## PrOs4As12 (space group Im-3)
r²SCAN results
interband ε2 (0.5 eV): 11
interband ε2 (0.75 eV): 3.2
interband ε2 (1 eV): 4.3
interband ε2 (1.25 eV): 4.3
interband ε2 (1.5 eV): 12
interband ε2 (2 eV): 13

## Hf$_2$NbTe$_2$ (space group I4/mmm)
PBEsol+SOC results
superconducting temperature at other mu star (0.10): 0.15 K
superconducting temperature at other mu star (0.16): 0.00 K

## trigonal SrMg$_2$Sb$_2$ (0001)/tetragonal ZnSiAs$_2$ (110) heterointerface
r2SCAN+rVV10 with HSE06 band edges results
valence offset (film less substrate): 0.30 eV
conduction offset (film less substrate): -0.10 eV

## Y4Al3GaO12 (space group P-1)
LDA results
hole mass (harmonic mean over directions): 1.099 m_e

## Lu2Hf2O7 (space group C2/m)
r2SCAN0, of the electrons alone, at long wavelengths results
birefringence: 0.053
refractive index: 1.789

## ZrTiTa$_2$ (space group F$\bar{4}$3m)
r²SCAN results
site moments (Zr): 0.17 μB
site moments (Ti): 1.14 μB

## Ca$_2$AgTeO$_6$ (space group P1)
r²SCAN results
bulk over shear modulus: 2.72
longitudinal sound speed: 5.43 km/s
transverse sound speed: 2.70 km/s
mean sound speed: 3.03 km/s
Debye temperature: 381 K
minimum lattice thermal conductivity: 1.1 W/(m K)

## Mn$_2$ZnGe (space group P4/mmm)
r²SCAN results
reflectance (450 nm): 46 %
reflectance (550 nm): 47 %
reflectance (633 nm): 49 %
reflectance (650 nm): 49 %

## Heusler Co$_2$TiAl
vdW-DF-cx results
energy of formation: -0.6 eV per atom
expt.: formation enthalpy -220 kJ/mol (powder, 298 K, high-temperature direct synthesis calorimetry)

## antiperovskite Sc$_3$AlC, p-type carriers
HSE06+SOC results
Seebeck coefficient at 300 K (doping 1e+18 per cm³): -30 μV/K
Seebeck coefficient at 300 K (doping 1e+19 per cm³): -29 μV/K
Seebeck coefficient at 300 K (doping 1e+20 per cm³): -19 μV/K
Seebeck coefficient at 300 K (doping 1e+21 per cm³): 33 μV/K

## Ba$_{20}$Al$_5$Ru$_7$O$_{44}$ (space group Pm)
r²SCAN results
net moment: 0.0 μB per atom

## WMoCo2P4 (space group P-6m2)
r²SCAN results
field gradient Vzz (Co): -0.08 ×10²¹ V/m²
field gradient's asymmetry (Co): 0.00
quadrupole coupling size (Co): 0.831 MHz
highest NQR line (Co): 0.178 MHz

## Sc$_2$RhGa$_3$ (space group P6$_3$/mmc)
r²SCAN results
site moments (Sc): 0.14 μB
site moments (Rh): -0.07 μB

## Cs$_7$SbH$_2$Br$_2$ (space group Imm2)
r2SCAN+rVV10 results
nearest neighbours (Cs–H): 2.89 Å
nearest neighbours (Cs–Br): 3.40 Å
nearest neighbours (Cs–Sb): 4.09 Å

## BiFeO$_3$ (space group R3m)
LDA results
net moment: 0.8 μB per atom
expt.: BiFeO3 (perovskite): saturation moment per atom 0.01 μB (in a saturating field, 5 K, weak ferromagnetism of canted antiferromagnet, epitaxial film, SQUID magnetometry)

## BaInAlTe$_4$ (space group P4/nbm)
WC results
calculated smallest direct gap: 1.046 eV